Fr
Ionization energy: 393 kJ/mol

Ra
Ionization energy: 509 kJ/mol

Ac
Ionization energy: 519 kJ/mol

Th
Ionization energy: 609 kJ/mol

U
Ionization energy: 598 kJ/mol

Np
Ionization energy: 605 kJ/mol

Pu
Ionization energy: 581 kJ/mol

Am
Ionization energy: 576 kJ/mol

Cm
Ionization energy: 578 kJ/mol

Bk
Ionization energy: 598 kJ/mol